r2SCAN gives Fe5Ni7 (#12) an elastic constant (C11) of 339 GPa, an elastic constant (C12) of 187 GPa, an elastic constant (C13) of 105 GPa, an elastic constant (C22) of 260 GPa, an elastic constant (C23) of 113 GPa and an elastic constant (C33) of 359 GPa.
r2SCAN gives Eu(SO4)(OH) (#14) an elastic constant (C46) of 15.4 GPa.
r2SCAN+rVV10 gives MgSO3·6H2O (#146) an elastic constant (C11) of 72.3 GPa, an elastic constant (C12) of 40.8 GPa, an elastic constant (C13) of 28.2 GPa, an elastic constant (C33) of 32.1 GPa, an elastic constant (C44) of 10.3 GPa and an elastic constant (C14) of -1.2 GPa.
r2SCAN gives Ag8Al2Sn (#12) an elastic constant (C46) of 1.3 GPa.
r2SCAN gives MoSi (#63) an elastic constant (C44) of 98.2 GPa, an elastic constant (C55) of 144 GPa and an elastic constant (C66) of 115 GPa.
r2SCAN+rVV10 gives pentahydrite (MgSO4·5H2O) an elastic constant (C44) of 17.6 GPa, an elastic constant (C55) of 24.1 GPa, an elastic constant (C66) of 21.6 GPa, an elastic constant (C14) of -0.2 GPa, an elastic constant (C15) of 0.5 GPa and an elastic constant (C16) of 2.3 GPa.
r2SCAN predicts that HfNbCu2Si4 (#99) has an elastic constant (C11) of 286 GPa, an elastic constant (C12) of 110 GPa, an elastic constant (C13) of 102 GPa, an elastic constant (C33) of 232 GPa, an elastic constant (C44) of 131 GPa and an elastic constant (C66) of 137 GPa.
r2SCAN+rVV10 and r2SCAN predicts that MgCd3Te4 (Amm2) has an elastic constant (C44) of 18.9 GPa, an elastic constant (C55) of 19.0 GPa and an elastic constant (C66) of 7.9 GPa.
r2SCAN predicts that SmMg2H7 (#92) has an elastic constant (C11) of 125 GPa, an elastic constant (C12) of 52.3 GPa, an elastic constant (C13) of 37.4 GPa, an elastic constant (C33) of 128 GPa, an elastic constant (C44) of 47.2 GPa and an elastic constant (C66) of 66.7 GPa.
r2SCAN gives ScHfNi2Al4 (#38) an elastic constant (C44) of 80.8 GPa, an elastic constant (C55) of 90.0 GPa and an elastic constant (C66) of 133 GPa.
r2SCAN+rVV10 gives In2SeS2 (#109) an elastic constant (C11) of 45.9 GPa, an elastic constant (C12) of 8.6 GPa, an elastic constant (C13) of 10.2 GPa, an elastic constant (C33) of 36.0 GPa, an elastic constant (C44) of 13.7 GPa and an elastic constant (C66) of 6.1 GPa.
r2SCAN predicts that HfCrFeAl (#216) has an elastic constant (C11) of 238 GPa, an elastic constant (C12) of 78.1 GPa and an elastic constant (C44) of 117 GPa.
r2SCAN+U predicts that Fe2(O2)F5 (Imma) has an elastic constant (C44) of 21.2 GPa, an elastic constant (C55) of 19.8 GPa and an elastic constant (C66) of 38.8 GPa.
r2SCAN gives HfAu5 (#12) an elastic constant (C11) of 209 GPa, an elastic constant (C12) of 146 GPa, an elastic constant (C13) of 121 GPa, an elastic constant (C22) of 188 GPa, an elastic constant (C23) of 135 GPa and an elastic constant (C33) of 156 GPa.
r2SCAN predicts that Y5Mg4In (#123) has an elastic constant (C11) of 66.6 GPa, an elastic constant (C12) of 37.1 GPa, an elastic constant (C13) of 38.2 GPa, an elastic constant (C33) of 66.5 GPa, an elastic constant (C44) of 50.3 GPa and an elastic constant (C66) of 48.1 GPa.
r2SCAN+rVV10 gives CaSe2 (#205) an elastic constant (C11) of 69.4 GPa, an elastic constant (C12) of 30.4 GPa and an elastic constant (C44) of 12.2 GPa.
r2SCAN gives Cr4RuRh (F-43m) an elastic constant (C11) of 401 GPa, an elastic constant (C12) of 187 GPa and an elastic constant (C44) of 147 GPa.
r2SCAN predicts that Sc2TiIr3 (#65) (remark: elastically unstable) has an elastic constant (C44) of 78.4 GPa, an elastic constant (C55) of 81.6 GPa and an elastic constant (C66) of -62.8 GPa.
r2SCAN predicts that Sr2InGa2 (#12) has an elastic constant (C46) of 4.2 GPa.
r2SCAN gives Rb6Si2O7 (P21/c) an elastic constant (C46) of 1.4 GPa.
r2SCAN predicts that YSc2NiCu2Al3 (Amm2) has an elastic constant (C11) of 127 GPa, an elastic constant (C12) of 80.2 GPa, an elastic constant (C13) of 89.4 GPa, an elastic constant (C22) of 161 GPa, an elastic constant (C23) of 61.0 GPa and an elastic constant (C33) of 155 GPa.
r2SCAN predicts that SrIn2(P2O7)2 (#15) has an elastic constant (C11) of 184 GPa, an elastic constant (C12) of 55.4 GPa, an elastic constant (C13) of 57.6 GPa, an elastic constant (C22) of 105 GPa, an elastic constant (C23) of 61.5 GPa and an elastic constant (C33) of 147 GPa.
r2SCAN gives Nb2Ru3Si2 (#160) an elastic constant (C11) of 390 GPa, an elastic constant (C12) of 165 GPa, an elastic constant (C13) of 165 GPa, an elastic constant (C33) of 366 GPa, an elastic constant (C44) of 93.5 GPa and an elastic constant (C14) of -2.0 GPa.
r2SCAN+rVV10 predicts that C9H10NO9Sm (P-1) has an elastic constant (C45) of -5.1 GPa, an elastic constant (C46) of -0.2 GPa and an elastic constant (C56) of -2.1 GPa.
In experiments on Al2O3 (R-3c), the C11 is 497 GPa (corundum, 298 K), the C12 is 162.7 GPa, the C13 is 111 GPa (trigonal, single crystal, 298 K, adiabatic), the C33 is 498 GPa (trigonal (-3m), single crystal) and the C44 is 147 GPa (sapphire, single crystal). r2SCAN predicts that alpha-Al2O3 (R-3c) has an elastic constant (C11) of 500 GPa, an elastic constant (C12) of 163 GPa, an elastic constant (C13) of 120 GPa, an elastic constant (C33) of 505 GPa, an elastic constant (C44) of 150 GPa and an elastic constant (C14) of 21.7 GPa.
r2SCAN and HSE06 gives Ca7CuPt2O12 (#5) an elastic constant (C44) of 46.3 GPa, an elastic constant (C55) of 65.9 GPa, an elastic constant (C66) of 62.2 GPa, an elastic constant (C15) of 27.4 GPa, an elastic constant (C25) of -2.7 GPa and an elastic constant (C35) of 9.2 GPa.
r2SCAN gives RuIr5Ga6 (#71) an elastic constant (C11) of 370 GPa, an elastic constant (C12) of 172 GPa, an elastic constant (C13) of 195 GPa, an elastic constant (C22) of 391 GPa, an elastic constant (C23) of 172 GPa and an elastic constant (C33) of 368 GPa.
r2SCAN predicts that Sc4Bi2PSe (#10) has an elastic constant (C46) of 14.0 GPa.
r2SCAN predicts that rubidium dichromate (#15) has an elastic constant (C44) of 6.9 GPa, an elastic constant (C55) of 8.9 GPa, an elastic constant (C66) of 6.0 GPa, an elastic constant (C15) of -5.1 GPa, an elastic constant (C25) of -4.0 GPa and an elastic constant (C35) of 3.1 GPa.
r2SCAN predicts that Na2UW2O10 (#2) has an elastic constant (C24) of 1.5 GPa, an elastic constant (C25) of 10.2 GPa, an elastic constant (C26) of 37.9 GPa, an elastic constant (C34) of -4.0 GPa, an elastic constant (C35) of 11.8 GPa and an elastic constant (C36) of 8.6 GPa.
r2SCAN+rVV10 gives ZrGeTeSe3 (#36) an elastic constant (C44) of 22.4 GPa, an elastic constant (C55) of 25.7 GPa and an elastic constant (C66) of 12.3 GPa.
r2SCAN predicts that AuGaS2 (#9) has an elastic constant (C46) of 4.9 GPa.